Calculated properties

compound  symmetry  method  remark  enthalpy of formation [eV atom⁻¹]  experimental value
Ti2ReSe2Te4  P3m1  r2SCAN+rVV10  -  -0.57  -
tetragonal In<sub>3</sub>P<sub>2</sub>As  No. 119  HSE06 hybrid DFT  -  -0.34  -
trigonal AgGa(SeO<sub>4</sub>)<sub>2</sub>  No. 147  r2SCAN meta-GGA  -  -0.88  -
orthorhombic Ca<sub>3</sub>CdO<sub>4</sub>  No. 47  BLYP  doubtful: it includes the strain energy of another functional's geometry  -2.67  -
Rb2Pu2HfSe6  C2/m  r2SCAN+rVV10  -  -1.74  -
Fr2RbIrF6  Fm-3m  r2SCAN meta-GGA  -  -2.50  -
rhombohedral lithium nitrate  No. 167  rev-vdW-DF2  -  -1.09  formation enthalpy -482.9 kJ/mol (298.15 K, National Bureau of Standards evaluation of thermochemical measurements)
tetragonal Zr<sub>3</sub>Cu<sub>5</sub>  No. 123  r2SCAN meta-GGA  -  -0.12  -